First-principles data

Within LDA, Zn2SSe in P-4m2 (-3% biaxial strain in the (001) plane) is found to have a volume per atom of 20 Å^3/atom.
hexagonal CdSe in P6₃/mmc, no. 194 was studied in r²SCAN, where its volume per atom equals 23 Å^3/atom. Measurements on CdSe (P63mc) find a volume of 28.05 Å³/atom (diffraction).
Within r2SCAN+rVV10, triclinic RbInSn₂Se₆ in P1, no. 1 is found to have a volume per atom of 31 Å^3/atom.
monoclinic RbBiO₂ in C2/c, no. 15 was studied in r2SCAN+U, where its volume per atom equals 21 Å^3/atom.
Within r2SCAN+rVV10, TlF in F-43m is found to have a volume per atom of 27 Å^3/atom. In experiments on TlF (Pma2), the volume is 21.63 Å³/atom (diffraction).
Within GGA-PBE, orthorhombic TiCl₃ in Cmcm, no. 63 is found to have a volume per atom of 31 Å^3/atom. Experimentally, TiCl3 (R-3) has a volume of 24.04 Å³/atom (diffraction).
Within rigid-ion Morse (force field), monoclinic Mg₂ZnO₃ in C2/m, no. 12 is found to have a volume per atom of 9 Å^3/atom.
Cu5In2Al3O10 in C2/m was studied in r²SCAN, where its volume per atom equals 11 Å^3/atom.
Within r2SCAN+rVV10, c-BP is found to have a volume per atom of 12 Å^3/atom. When BP (F-43m) is measured, the volume is 11.77 Å³/atom (diffraction).
Within r²SCAN, orthorhombic LiHS in Ama2, no. 40 is found to have a volume per atom of 16 Å^3/atom. In experiments on LiHS (Ama2), the volume is 15.90 Å³/atom (diffraction).
gamma-TiAl in P4/mmm, no. 123 (ε_[110] = +1%, uniaxial) was studied in r²SCAN, where its volume per atom equals 16 Å^3/atom.
Within MACE-MPA-0 (machine-learned potential), MnFeAl2Sn2 in P-4m2 is found to have a volume per atom of 17 Å^3/atom.
Within GGA-PBE, monoclinic FeNiP₄ in P2₁, no. 4 is found to have a volume per atom of 13 Å^3/atom.
cubic Pt₇Cu in Fm3̄m, no. 225 was studied in GGA-PBEsol, where its volume per atom equals 15 Å^3/atom. Measurements on it find a volume of 14.77 Å³/atom (diffraction).
cubic pyrochlore Y₂Ge₂O₇ was studied in r²SCAN, where its volume per atom equals 11 Å^3/atom. As measured, Y2Ge2O7 (P43212) has a volume of 13.01 Å³/atom (295 K, diffraction).
rhombohedral RbPb₂IO₆ in R3, no. 146 was studied in r2SCAN+rVV10, where its volume per atom equals 16 Å^3/atom.
monoclinic Eu₂SiS₄ in P2₁/m, no. 11 was studied in r²SCAN, where its volume per atom equals 24 Å^3/atom. In the lab, it shows a volume of 23.94 Å³/atom (diffraction).
ZnBe4S5 in R3m was studied in HSE, where its volume per atom equals 15 Å^3/atom.
orthorhombic Rb₃Mn₃O₂F₈ in Amm2, no. 38 was studied in r2SCAN+U, where its volume per atom equals 15 Å^3/atom.
B2 PdCu (biaxially strained by +3% in the (110) plane) was studied in PET-OMAD-S (machine-learned potential), where its volume per atom equals 13 Å^3/atom. In experiments on unstrained PdCu (Pm-3m), the volume is 13.34 Å³/atom (diffraction).
Within r2SCAN+rVV10, TlLu(SO4)2 in C2/m is found to have a volume per atom of 16 Å^3/atom.
rhombohedral LaFeI₃Cl₃ in R3, no. 146 was studied in r2SCAN+rVV10, where its volume per atom equals 34 Å^3/atom.
wurtzite GaN in P6₃mc, no. 186 (ε_[0001] = -3%, uniaxial) was studied in r2SCAN+D3(BJ), where its volume per atom equals 11 Å^3/atom. Experiment gives unstrained GaN (P63mc) a volume of 11.52 Å³/atom (diffraction).
rhombohedral LaLuMn₂O₆ in R3, no. 146 was studied in r²SCAN, where its volume per atom equals 12 Å^3/atom.
smithsonite (ZnCO₃) was studied in GGA-PBEsol, where its volume per atom equals 9 Å^3/atom. In the lab, ZnCO3 (R-3c) shows a volume of 9.39 Å³/atom (diffraction).
Within r²SCAN, CoNiPt5 in Amm2 is found to have a volume per atom of 14 Å^3/atom.
Within r²SCAN, γ-VH₂ in Fm3̄m, no. 225 (biaxially strained by -0.5% in the (001) plane) is found to have a volume per atom of 6 Å^3/atom. Measurements on unstrained VH2 (Fm-3m) find a volume of 6.49 Å³/atom (diffraction).
Within r²SCAN, NaAsF6 in P1 is found to have a volume per atom of 14 Å^3/atom.
Within r2SCAN+U, double perovskite Ca₂CrSbO₆ is found to have a volume per atom of 11 Å^3/atom.
2H-WS₂ in P6₃/mmc, no. 194 was studied in r2SCAN+D4, where its volume per atom equals 18 Å^3/atom. As measured, WS2 (P63/mmc) has a volume of 17.68 Å³/atom (diffraction).
tetragonal Ge₂Si in I4₁/amd, no. 141 (biaxially strained by +1% in the (001) plane) was studied in GGA-PBEsol, where its volume per atom equals 22 Å^3/atom.
elpasolite Cs₂AgBiCl₆ was studied in GGA-PBEsol, where its volume per atom equals 30 Å^3/atom. Experiment gives it a volume of 31.43 Å³/atom (293 K, diffraction).